Computed values

Within DFT-PBEsol, AuBaSi (P-6m2, No. 187) is found to have an electrical resistivity at 300 K of 43 μΩ cm. Within DFT-PBEsol, NaCl-type HfC is found to have a density of states within about 0.4 eV of the Fermi energy of 0.151 states/eV per atom, a free-carrier plasma energy averaged over all directions of 3.549 eV and a ⟨ρλ⟩ (orientational average) of 27.08 10⁻¹⁶ Ω m². BeSrAsH (P3m1, No. 156) was studied in DFT-r2SCAN, where its V/N equals 16 Å^3/atom. Within r²SCAN+rVV10, Cs2InBiH2 (Imm2) is found to have a calculated Kane energy parameter of the lowest vertical band-to-band transition of 0.25 eV and a calculated blueshift of the optical absorption onset from the electronic band gap of 0.12 eV. ScGeSbO<sub>6</sub> (P321, No. 150) was studied in DFT-r2SCAN, where its volumetric mass density equals 5.67 g/cm^3, its signed distance to the hull of all other phases (positive above) equals 33 meV per atom and its cohesive energy E<sub>c</sub> equals 5.33 eV per atom. Within PET-OMat-S+D3(BJ) (machine-learned potential), ordered Sc<sub>0.5</sub>In<sub>0.5</sub>N (R3m, No. 160) is found to have a lowest zone-center optical phonon frequency (negative if imaginary) of 103.0 cm^-1. WCrSr<sub>2</sub>O<sub>6</sub> (I4/mmm, No. 139) was studied in DFT-r2SCAN, where its site magnetic moment (max.) equals 2.19 μB, its spontaneous magnetization equals 0.19 T, its magnitude of the spin polarisation of the Fermi-level density of states equals 100 % and its ferromagnetic stabilization energy relative to the lowest competing magnetic order equals 67 meV per magnetic atom. Within DFT-HSE06, Ag2BeSiS4 (I-4) is found to have a calculated minimum direct band gap of 3.53 eV. Within r²SCAN+rVV10, ThNa<sub>3</sub>Cl<sub>7</sub> (P6<sub>3</sub>mc, No. 186) is found to have a volumetric mass density of 3.31 g/cm^3, a signed distance to the hull of all other phases (positive above) of 43 meV per atom and a cohesive energy E<sub>c</sub> of 4.03 eV per atom. Within r²SCAN+rVV10, PdRuNi2Ge2Si2 (Pm) (2 + 2 superlattice) is found to have an E<sub>f</sub> of -0.4 eV per atom. AlB2-type YB<sub>2</sub> (at 12 GPa) was studied in DFT-PBE, where its density of states within about 0.2 eV of the Fermi energy equals 0.324 states/eV per atom and its mean Fermi speed equals 5.974 10⁵ m/s. Within SevenNet-l3i5 (machine-learned potential), rocksalt ScSe (+1.5% uniaxial strain along [110]) is found to have an energy difference ΔE with respect to the unstrained lattice of 0.778 meV per atom and an axial stress under uniaxial loading (tensile positive) of 0.808 GPa. Within DFT-r2SCAN, tetragonal GeP (I4mm, No. 107) is found to have a V/N of 18 Å^3/atom. In the lab, GeP (C2/m) shows a volume of 20.75 Å³/atom (90 K, diffraction). Within r²SCAN, Reuss's bound at 300 K, Pb<sub>2</sub>CdPd<sub>5</sub>Mg<sub>2</sub> (R3m, No. 160) is found to have a bulk modulus (Reuss bound) at 300 K calculated with r²SCAN of 97.6 GPa. Within DFT-r2SCAN, VFeC (P4/nmm) is found to have a volumetric mass density of 6.46 g/cm^3, a signed distance to the hull of all other phases (positive above) of 75 meV per atom, a cohesive energy E<sub>c</sub> of 5.98 eV per atom and a density of states at the Fermi energy of 0.43 per eV per atom. Within DFT-PBEsol, A-type Y<sub>2</sub>O<sub>3</sub> is found to have a volumetric mass density of 5.660 g/cm^3, an average distance from each atom to its closest neighbor of 2.257 Å, a cell parameter a of 3.637 Å, a c of 5.783 Å and an avg. NN distance at the Y site (7 neighbors) of 2.356 Å. In the lab, Y2O3 (cubic, Mn2O3 type, Ia-3) shows a density of 5.01 g/cm³ (X-ray cell dimensions). Within DFT-PBEsol, a sheet of NbMoTe4 is found to have a density of states within about 0.2 eV of the Fermi energy of 0.732 states/eV per atom and a mean in-plane stiffness (2D Young's modulus) of 43.84 N/m. Within DD-r²SCANH with spin-orbit coupling, ZnTl<sub>2</sub>Se<sub>4</sub> (P1, No. 1) is found to have a calculated E<sub>g</sub> of 1.0 eV. Within DFT-r2SCAN, L21 MnNi<sub>2</sub>Ge is found to have a volumetric mass density of 8.48 g/cm^3, a signed distance to the hull of all other phases (positive above) of 18 meV per atom, a cohesive energy E<sub>c</sub> of 4.39 eV per atom and a density of states at the Fermi energy of 0.52 per eV per atom. Within DFT-r2SCAN, CeCo2B2C (I4/mmm) is found to have a ħω_p (r²SCAN) of 2.53 eV, an electrical resistivity of a square nanowire 8 nm wide at 300 K (r2SCAN) of 63.5 μΩ cm, a phonon-limited resistivity at 77 K from the Ziman formula (r2SCAN) of 4.63 μΩ cm, a r2SCAN relative temperature coefficient of the electron-phonon resistivity, d(ln ρ)/dT, at 300 K of 0.40 % per K, a r2SCAN Drude scattering time τ at 300 K of 22.3 fs and a ratio of the largest to the smallest principal resistivity calculated with r2SCAN of 1.08. Within DFT-HSE06, a substitutional P impurity at the Si site (site 1 of 2) in ordered Sn<sub>0.5</sub>Si<sub>0.5</sub>C (P3m1, No. 156) (1 in 8) is found to have a calculated largest energy gap near the Fermi level of 1.387 eV and a calculated HOMO-LUMO energy gap ΔE<sub>HL</sub> of 0.000 eV. CrPdKF<sub>6</sub> (F-43m, No. 216) was studied in the learned potential PET-OMATPES, at its own relaxed structure and not DFT's, where its volume after relaxation with a machine learning potential equals 14.95 Å^3/atom, its MLIP formation energy (MLIP-relaxed structures) equals -2.553 eV per atom and its energy relative to competing phases from a machine-learning potential at its own optimized geometries equals 34 meV per atom. K<sub>2</sub>TeS<sub>2</sub> (Imm2, No. 44) was studied in r²SCAN+rVV10, where its total magnetic moment per atom equals 0.0 Bohr magnetons per atom. Within r²SCAN+rVV10, Ba3Mg2Au2Te2 (R-3m) is found to have a width of the transparency window above the lowest plasmon of 0.00 eV, a hyperbolic bandwidth of 0.21 eV, a CIELAB chroma of 14, a CIE L* of 70, an a* (+ red, − green) of -14 and a CIE 1976 colour parameter b* of 3. Within rev-vdW-DF2, a 2D slab of NiClI (R3m, No. 160) (2 layers) is found to have a cleavage energy E<sub>cl</sub> of 0.3 J/m^2. cubic perovskite SnPbO<sub>3</sub> (at 9 GPa) was studied in MS2, where its calculated E<sub>g</sub> equals 2.3 eV. As measured, SnPbO3 (Fd-3m) at ambient pressure has a band gap of 2.8 eV (powder, UV-vis diffuse reflectance). SnPtLi<sub>2</sub> (F-43m, No. 216) was studied in DFT-r2SCAN, where its volumetric mass density equals 8.67 g/cm^3, its signed distance to the hull of all other phases (positive above) equals -57 meV per atom and its density of states at the Fermi energy equals 0.32 per eV per atom. NiCrP (Pnma, No. 62) was studied in DFT-r2SCAN, where its E<sub>f</sub> equals -0.6 eV per atom. Within DFT-PBE, Ga3AlN4 (P3m1) is found to have a calculated largest energy gap near the Fermi level of 2.347 eV and a calculated HOMO-LUMO energy gap ΔE<sub>HL</sub> of 2.347 eV. In experiments on Ga3AlN4 (alloy, P63mc), the band gap is 3.95 eV (film, 106 nm, 300 K, spectroscopic ellipsometry). NiAs-type BiPt was studied in r²SCAN, for the best-conducting or the mean polarisation, where its lowest plasmon energy for the electric field along the most conductive direction or averaged over directions equals 13.27 eV. ordered Ta<sub>0.5</sub>Nb<sub>0.5</sub> (P4/nmm, No. 129) (on the lattice of TaMo) was studied in DFT-PBEsol, where its electrical resistivity at 300 K equals 13 μΩ cm. In experiments on unstrained Ta0.5Nb0.5 (alloy, Im-3m), the resistivity is 16.66 μΩ cm (300 K, drawn wire). InI<sub>3</sub> (R-3, No. 148) was studied in r²SCAN+rVV10, where its V/N equals 39 Å^3/atom.